| compound | unit cell volume [Å³], lab-measured |
|---|---|
| Rb2KGaF6 (cubic Fm-3m, Fm-3m, Z = 4) | 683 |
| RbVPO5 (P212121, 32 atoms per cell, 296 K, diffraction) | 500 |